formula  symmetry  system  functional  calculated band gap [eV]  expt.
Sr3ZnTa2O9  P-3m1  -  GW (G₀W₀@r2SCAN)  5.61  -
Tl3IBrF  P21/m  -  DFT-HSE06  3.21  -
Ba6ZrS8  Fm-3m  -  r2SCAN+rVV10  2.55  -
Rb₂KCdCl₅  No. 71  -  DFT-HSE06  4.95  -
HfIr3  Pm-3m  -  TM  0.00  -
P₂N₇H₁₂Br  No. 2  -  DFT-HSE06  6.00  -
Tl₂UPu₂Se₆  No. 12  -  DFT-HSE06  1.90  -
CsLiNpO3  Cmcm  -  DFT-HSE06  2.93  -
BaSn2Te3  C2/c  -  DFT-HSE06  1.26  -
scheelite-type zirconium germanate  -  +0.75% biaxial strain in the (001) plane  DFT-PBEsol  3.84  -
Ag₂Mo₂O₇ (silver dimolybdate)  No. 2  -  DFT-r2SCAN  2.03  band gap 2.63 eV (diffuse reflectance)
(010) YNbN₂O surface  No. 26  12.3 Å film  DFT-r2SCAN  2.27  -